Simulation summary

Calculations on NbTaW2 (Cmm2) with PBEsol+SOC yield a D(E) averaged from about 0.2 eV below to about 0.2 eV above E_F of 0.653 states/eV per atom and a Fermi-surface average of v_F of 5.816 10⁵ m/s.
Calculations on IrSn2 (Fm-3m) with PBE yield a D(E) averaged from about 0.2 eV below to about 0.2 eV above E_F of 0.460 states/eV per atom.
With PBE, we obtain for CdSnSSe (P4/mmm) (keeping the PbSnSSe lattice) a D(E) averaged from about 0.2 eV below to about 0.2 eV above E_F of 0.186 states/eV per atom and a Fermi-surface average of v_F of 6.482 10⁵ m/s.
With r2SCAN+SOC, we obtain for Sb2Ga3N5 (R3m) a D(E) averaged from about 0.2 eV below to about 0.2 eV above E_F of 0.157 states/eV per atom.
Calculations on Pt5AlP (P4/mmm) with optB88-vdW yield a D(E) averaged from about 0.2 eV below to about 0.2 eV above E_F of 0.148 states/eV per atom.
With PBEsol, we obtain for collapsed tetragonal Ca122 a D(E) averaged from about 0.2 eV below to about 0.2 eV above E_F of 0.481 states/eV per atom, an arithmetic mean of the Voigt and Reuss shear moduli of 67.14 GPa, a Young's modulus E in the Hill approximation of 165.9 GPa, a single-crystal elastic constant C11 of 229.0 GPa, a single-crystal elastic constant C12 of 72.88 GPa and a single-crystal elastic constant C13 of 62.16 GPa.
With PBE+SOC, we obtain for HfTi3N2 (Amm2) a D(E) averaged from about 0.2 eV below to about 0.2 eV above E_F of 0.464 states/eV per atom.
Calculations on NbRu2 (I4/mmm) (keeping the MoRu2 lattice) with PBE yield a D(E) averaged from about 0.2 eV below to about 0.2 eV above E_F of 0.939 states/eV per atom and a Fermi-surface average of v_F of 3.968 10⁵ m/s.
Calculations on CoCuIn2 (Fm-3m) with PBEsol yield a D(E) averaged from about 0.2 eV below to about 0.2 eV above E_F of 0.589 states/eV per atom, a Fermi-surface average of v_F of 5.457 10⁵ m/s, an arithmetic mean of the Voigt and Reuss shear moduli of 37.52 GPa, a Young's modulus E in the Hill approximation of 102.5 GPa, a single-crystal elastic constant C11 of 149.0 GPa and a single-crystal elastic constant C12 of 116.3 GPa.
With r2SCAN, we obtain for Pt (Fm-3m) a D(E) averaged from about 0.2 eV below to about 0.2 eV above E_F of 1.738 states/eV per atom, a Fermi-surface average of v_F of 4.386 10⁵ m/s, an arithmetic mean of the Voigt and Reuss shear moduli of 51.76 GPa, a Young's modulus E in the Hill approximation of 146.0 GPa, a single-crystal elastic constant C11 of 331.1 GPa and a single-crystal elastic constant C12 of 243.2 GPa. As measured, it has a shear modulus of 64 GPa (fcc), a Young's modulus of 168 GPa (fcc), a C11 of 358 GPa (extrapolated to 0 K) and a C12 of 250.7 GPa (cubic, single crystal).
With r2SCAN, we obtain for the (100) surface of γ''-Ni3Nb (I4/mmm) (3.6 Å film) a D(E) averaged from about 0.2 eV below to about 0.2 eV above E_F of 1.440 states/eV per atom.
With r2SCAN, we obtain for Cu2Al3 (P-3m1) ((0001) biaxial strain, ε_∥ = +2%, ε_⊥ = 0) a D(E) averaged from about 0.2 eV below to about 0.2 eV above E_F of 0.237 states/eV per atom, a ΔE vs. the undeformed cell of 10.42 meV atom⁻¹ and a ⟨σ_∥⟩ (tension positive) of 5.372 GPa.
Calculations on 3R-calcium disilicide with PBE yield a D(E) averaged from about 0.2 eV below to about 0.2 eV above E_F of 0.229 states/eV per atom and a Fermi-surface average of v_F of 4.037 10⁵ m/s.
Calculations on TiMoC (R3m) with optB88-vdW yield a D(E) averaged from about 0.2 eV below to about 0.2 eV above E_F of 0.765 states/eV per atom and a Fermi-surface average of v_F of 2.628 10⁵ m/s.
With PBEsol, we obtain for Ba-122 (Ba122) a D(E) averaged from about 0.2 eV below to about 0.2 eV above E_F of 0.665 states/eV per atom.
With LDA, we obtain for MgAu (P4/nmm) a D(E) averaged from about 0.2 eV below to about 0.2 eV above E_F of 0.336 states/eV per atom and a Fermi-surface average of v_F of 9.576 10⁵ m/s.
Calculations on TiB2 (P6/mmm) (on the lattice of VB2) with PBE yield a D(E) averaged from about 0.2 eV below to about 0.2 eV above E_F of 0.099 states/eV per atom.
With LDA, we obtain for ZrNbN2 (P-6m2) a D(E) averaged from about 0.2 eV below to about 0.2 eV above E_F of 0.368 states/eV per atom and a Fermi-surface average of v_F of 4.386 10⁵ m/s.
Calculations on C54 TiSi2 (Fddd) (+1.5% uniaxial strain along [010]) with LDA yield a D(E) averaged from about 0.2 eV below to about 0.2 eV above E_F of 0.357 states/eV per atom, a ΔE vs. the undeformed cell of 3.104 meV atom⁻¹ and a uniaxial stress σ (positive in tension) of 4.754 GPa.
With PBE, we obtain for PdCuSnSb (P3m1) (keeping the PdAuSnSb lattice) a D(E) averaged from about 0.2 eV below to about 0.2 eV above E_F of 0.448 states/eV per atom and a Fermi-surface average of v_F of 8.193 10⁵ m/s.
With PBEsol, we obtain for RuAl6 (R-3) a D(E) averaged from about 0.2 eV below to about 0.2 eV above E_F of 0.269 states/eV per atom, an arithmetic mean of the Voigt and Reuss shear moduli of 69.34 GPa, a Young's modulus E in the Hill approximation of 174.9 GPa, a single-crystal elastic constant C11 of 220.0 GPa, a single-crystal elastic constant C12 of 96.44 GPa and a single-crystal elastic constant C13 of 67.64 GPa.
Calculations on GeSb (Fm-3m) with MS2 yield a D(E) averaged from about 0.2 eV below to about 0.2 eV above E_F of 0.483 states/eV per atom and a Fermi-surface average of v_F of 14.70 10⁵ m/s.
Calculations on Hf2ZrNbN4 (I-4m2) with PBE yield a D(E) averaged from about 0.2 eV below to about 0.2 eV above E_F of 0.375 states/eV per atom.
With PBEsol, we obtain for γ-molybdenum monocarbide (P-6m2) a D(E) averaged from about 0.2 eV below to about 0.2 eV above E_F of 0.211 states/eV per atom, a Fermi-surface average of v_F of 5.666 10⁵ m/s, an orientationally averaged unscreened plasma frequency of 4.296 eV, a ħω_p,ab of 4.451 eV, a free-carrier plasma energy in the c direction of 3.967 eV and an orientationally averaged ρλ figure of merit of 16.08 10⁻¹⁶ Ω m².